Ca2Gd4Al7Si3O23N [C2, No. 5] by PBEsol ΔSCF, scaled to measurement => energy of the first 4f→5d absorption band of Ce³⁺ 2.21 eV, Ce³⁺ 5d → 4f emission band position 1.92 eV